According to r2SCAN, a random solid solution of FexSn1−xPt3 (x = 0.25) [Pm-3m, no. 221] has a cell volume per atom of 15.9 Å3/atom.

At the r2SCAN level, GaAlO3 [Pnma, no. 62] shows a shear modulus G of 97 GPa and a modulus of elasticity in tension of 249 GPa.

At the r²SCAN+rVV10 level, Tl2CeBr6 [R-3, no. 148] shows an electron DOS mass mde of 38 m_0, a 300 K effective density of conduction-band states NC of 5.8e+21 per cm³, an energy separation to the next conduction band of 0.16 eV, a valence-band hole effective mass of 3.7 m_0, a valence band DOS mass of 11 m_0 and an effective DOS Nv (T = 300 K) of 9.7e+20 per cm³.

According to HSE06, radium carbonate [Pnma, no. 62] has a calculated band gap of 6.23 eV.

At the r2SCAN level, HoCoSn [Pnma, no. 62] shows a magnetic ordering temperature in the mean-field approximation with 4f moments omitted of 388 K.

According to PBEsol, CaMnSi2O6 [R-3] has an E_form of -2.35 eV per atom. When CaMnSi2O6 (clinopyroxene, C2/c) is measured, the formation enthalpy is -2947.2 kJ/mol, or -3.0546 eV/atom (298 K).

At the r2SCAN level, Mg2Pt2Zn [Immm, no. 71] shows a color coordinate L* of 73, a colour parameter a* of 0.00, a yellowness (b*) of -2 and a C* value in CIELAB color space of 2.

According to r2SCAN, Li2BeSiTe4 [I-4, no. 82] (P = 2 GPa) has a lowest q = 0 optical phonon frequency ν_opt (minus sign if imaginary) of 53.56 1/cm, a ⟨ε∞⟩ of 6.466, a direction-averaged n(0) of 2.543 and a linear birefringence (e-ray index minus o-ray index) of 0.068.

According to HSE06+D3(BJ), TiSn3S6Te2 [P3m1, no. 156] has a cell volume per atom of 22.7 Å3/atom.

At the LDA level, BaSr5Ga6 [Cm] (remark: doubtful: it includes the strain energy of another functional's geometry) shows a ΔH_mix relative to BaGa (R-3m) and SrGa (R-3m) of 1.659 meV atom⁻¹.

At the strained cells' stresses (r²SCAN) level, CuAuGaAlTe4 [I-4, no. 82] (temperature: 900, bands: hse06, carriers: holes, doping: 19) shows an input longitudinal modulus for the AMSET calculation of 87 GPa.

According to r²SCAN+U, ferrous fluoride [C2/m, no. 12] has a total magnetic moment per atom of 0.44 μB/atom. Experimentally, FeF2 (amorphous) has a saturation moment per atom of 1.3 μB (film, approximate; saturated at high field, below 21 K, magnetization).

At the PBEsol level, calcium pyrotantalate [C2/m, no. 12] shows a lowest q = 0 optical phonon frequency ν_opt (minus sign if imaginary) of 67.57 1/cm, a mean κ_lat (T = 300 K) of 4.559 W m⁻¹ K⁻¹ and an average lattice thermal conductivity of the isotopically pure crystal at 300 K of 4.566 W m⁻¹ K⁻¹.

At the r2SCAN level, Hf2CoSn2 [C2/m] shows a Fermi-level density of states of 0.49 per eV per atom.

According to HISS+SOC, C6H6BrNO [P21, no. 4] has a calculated band gap of 5.14 eV.

At the r2SCAN level, the (101) face of ordered CuGa0.5Al0.5Se2 [I-4, no. 82] (top layer Cu, then Se, Cu, Se and Al, from the bulk band edges) shows a surface electron affinity of 4.13 eV.

According to r²SCAN with HSE06 band edges, Al(Ti) in Ti3Sn7O20 [Cmmm, no. 65] (site 2a: 0 0 0) (remark: further charges may be stable) has a zero-phonon line for electron capture in charge state 0 of 2.85 eV, an E_rel (e⁻ capture at q = 0) of 1.05 eV, an average phonon energy for electron capture in charge state 0 of 62 meV, a lower limit of the Huang-Rhys parameter for electron capture at q = 0 of 16.9, a classical activation energy for non-radiative electron capture by a centre of charge 0 of 0.77 eV and a photoluminescence peak energy for radiative recombination of a conduction-band electron with the defect in charge state 0 of 1.80 eV.

According to r²SCAN with HSE06 band edges, Ba(K) in cubic KY3F10 (defect formation energy minimized over growth conditions) has an E_form (EF at midgap) of -2.86 eV.

At the r2SCAN level, diantimony pentoxide [C2/c, no. 15] (remark: without LO-TO splitting) shows a top zone-centre optical mode of 862 1/cm.

At the HSE06 level, Sc2TiO5 [Pnma, no. 62] shows a calculated smallest direct gap of 4.95 eV, a D_calc of 4.08 g/cc and an energy above the lowest-energy combination of other phases of 46 meV atom⁻¹.

At the r2SCAN level, La4CO3 [Cmmm, no. 65] shows a La 5d orbital occupancy per atom of 1.6, a centroid of the occupied La 5d PDOS (EF = 0) of -2.92 eV, a La 4f orbital occupancy per atom of 0.2, a centroid of the occupied La 4f PDOS (EF = 0) of -2.75 eV, a C 2p orbital occupancy per atom of 3.1 and a centroid of the occupied C 2p PDOS (EF = 0) of -1.60 eV.

According to r²SCAN+rVV10, Cs4USe4 [I-42m] has a U magnetic moment of 1.83 μB and a Se magnetic moment of -0.04 μB.

According to r²SCAN+U, clinopyroxene cobalt metagermanate has a cell volume per atom of 11.1 Å3/atom. When it is measured, the volume is 11.11 Å³/atom (diffraction).

According to r2SCAN, FrAg2F7 [C2/c, no. 15] has an Ag 4d orbital occupancy per atom of 8.9, a normalized first moment of the occupied Ag 4d projected density of states about the VBM of -3.13 eV, a F 2p orbital occupancy per atom of 5.6 and a normalized first moment of the occupied F 2p projected density of states about the VBM of -2.23 eV.

At the r2SCAN level, Co7Ga3 [C2/m] shows a bulk modulus K of 184 GPa.

At the r2SCAN level, SrIn2Ga [Amm2, no. 38] (remark: elastically unstable) shows a C44 of 20.5 GPa, a C55 of -20.4 GPa and a C66 of 23.5 GPa.

At the GW (G0W0@r²SCAN) level, SbSe2 [C2/m, no. 12] (under biaxial strain of -1% in the (001) plane) shows a calculated lowest direct bandgap of 1.492 eV.

According to r2SCAN, Nb 3d core-level photoemission in CuNbN2 [R-3m, no. 166] (reference: niobium, in space group 229) has a core-level-to-VBM binding energy difference of 205.04 eV, a XPS binding energy shift of 2.74 eV, an initial-state CLS of 2.08 eV and a BE shift due to core-hole screening of 0.65 eV.

According to r2SCAN, Ba2AgIrO6 [Fm-3m, no. 225] has a color coordinate L* of 58, a colour parameter a* of -11, a yellowness (b*) of -12 and a C* value in CIELAB color space of 16.

At the r²SCAN+rVV10 level, ordered W0.5Mo0.5TeSe [P-3m1, no. 164] shows an energy above the convex hull of 35 meV atom⁻¹, a cohesion energy of 4.56 eV per atom, a D_calc of 8.33 g/cc and a spin-orbit-corrected formation energy per atom of -0.409 eV per atom.

According to r2SCAN, the (111) face of B2 IrGa (top layer half a layer of Ga, then Ir) has a direction-averaged surface stress (tensile positive) of 2.0 N/m.

At the TASK level, In4P3Sb [I-42m] shows an electron band mass of 0.08 m_0.